RbKZn2P2 (P-3m1) by r²SCAN+rVV10 -> mean atomic volume 24.7 Å³/atom
Nd2Fe2O3Se2 (I4/mmm) by r2SCAN meta-GGA -> mean atomic volume 16.8 Å³/atom
zirconium monosulfide (P6_3/mmc, #194) by DFT (PBEsol) -> mean atomic volume 17.1 Å³/atom [measured: ZrS (P4/nmm): volume = 19.88 Å³/atom (diffraction)]
Cu2Ti2O5 (C2/c, #15) by r2SCAN meta-GGA -> mean atomic volume 11.5 Å³/atom
Cs2KSnSb2 (Ibam, #72) by r²SCAN+rVV10 -> mean atomic volume 42.6 Å³/atom
Sn5Ge4 (P-3, #147) by r2SCAN meta-GGA -> mean atomic volume 29.6 Å³/atom
SrAg5 (F-43m, #216) by PET-OMat-S (machine-learned potential) -> mean atomic volume 21.5 Å³/atom [measured: SrAg5 (P6/mmm): volume = 21.29 Å³/atom (diffraction)]
Sr2Cu2Al (C2/c, #15) by r2SCAN meta-GGA -> mean atomic volume 24.9 Å³/atom
CuMnTe4O10 (P42/nbc) by r²SCAN+U -> mean atomic volume 15.4 Å³/atom
Cs4Ta3Ni3As6 (C222) by r²SCAN+rVV10 -> mean atomic volume 37.4 Å³/atom
In5P2As2Sb (I-4m2, #119) by DFT (PBEsol) -> mean atomic volume 28.3 Å³/atom
C4H10N4Te2 (P-1), at 4 GPa by HSE06+D3 -> mean atomic volume 9.8 Å³/atom
LiTaAl2 (P4/mmm, #123) by r2SCAN meta-GGA -> mean atomic volume 15.3 Å³/atom
Cu2BeSiTeS3 (Pc, #7) by HSE06 hybrid DFT -> mean atomic volume 18.8 Å³/atom
Sr4Al6CrO16 (I-4m2, #119) by r2SCAN meta-GGA -> mean atomic volume 15.6 Å³/atom [measured: Sr4Al6CrO16 (Pna21): volume = 15.52 Å³/atom (diffraction)]
FeRh9Pt2 (P4/mmm) by r2SCAN meta-GGA -> mean atomic volume 13.9 Å³/atom
Y3AlS6 (Cmc2_1, #36) by r2SCAN meta-GGA -> mean atomic volume 22.9 Å³/atom
PbLa10S16 (P-4, #81) by r2SCAN meta-GGA -> mean atomic volume 25.0 Å³/atom
Hf3Rh2Cu (P4/mmm, #123) by r²SCAN+rVV10 -> mean atomic volume 16.9 Å³/atom
Sn2SiGe5 (Cm), +3% biaxial strain in the (001) plane by DFT-LDA -> mean atomic volume 25.8 Å³/atom
SrAlPt2Ga4 (Amm2, #38) by PET-OMat-S (machine-learned potential) -> mean atomic volume 19.3 Å³/atom
2H-silver by SCC-DFTB (tight binding) -> mean atomic volume 19.3 Å³/atom [measured: volume = 17.81 Å³/atom (diffraction)]
YScH2Br4 (P-6m2) by r²SCAN+rVV10 -> mean atomic volume 20.7 Å³/atom
tin dioxide (Pbca, #61) by HSEsol -> mean atomic volume 12.3 Å³/atom [measured: SnO2 (P42/mnm): volume = 11.91 Å³/atom (diffraction)]